Calculations on olivine LMP with RPBE yield a μ_spin(Mn) of 4.20 μ_B. When it is measured, the ordered moment is 5.2 μB (olivine, for Mn, neutron diffraction).

With rVV10, we obtain for hexagonal barium manganite in #186 a μ_spin(Mn) of 2.18 μ_B. Measurements on BaMnO3 (P63/mmc) find an ordered moment of 1.31 μB (for Mn, 1.7 K, neutron powder diffraction).